Formula	Space group	System	experiment	Functional	Remark	Result
Ge3Si2O25P6	P-31c	holes	-	HSE06	The holes are so heavy that they may hop rather than move in bands, which the calculation assumes	S (300 K, doping 1e+18 cm⁻³) 730 μV/K; S (300 K, doping 1e+19 cm⁻³) 531 μV/K; S (300 K, doping 1e+20 cm⁻³) 333 μV/K
C6H6N4O	P21/c	-	-	r2SCAN+rVV10	-	electric field gradient V_zz at O -14.4 ×10²¹ V/m²; quadrupole asymmetry parameter for oxygen 0.26; magnitude of the O quadrupole coupling constant 8.91 MHz; maximum oxygen nuclear quadrupole resonance (NQR) frequency 2.64 MHz
tricalcium tungstate (Ca3WO6)	P21/c	-	volume = 12.91 Å³/atom (diffraction)	HSE06	-	atomic volume 12.9 Å3/atom
Ba5Ru2O9Br2	P63/mmc	99Ru Mössbauer spectrum	-	r2SCAN	-	Ru Mössbauer isomer shift with respect to ruthenium metal 0.06 mm/s; e²qQ for Ru -0.07 mm/s; electric field gradient V_zz at Ru -0.95 ×10²¹ V/m²; quadrupole asymmetry parameter for ruthenium 0.09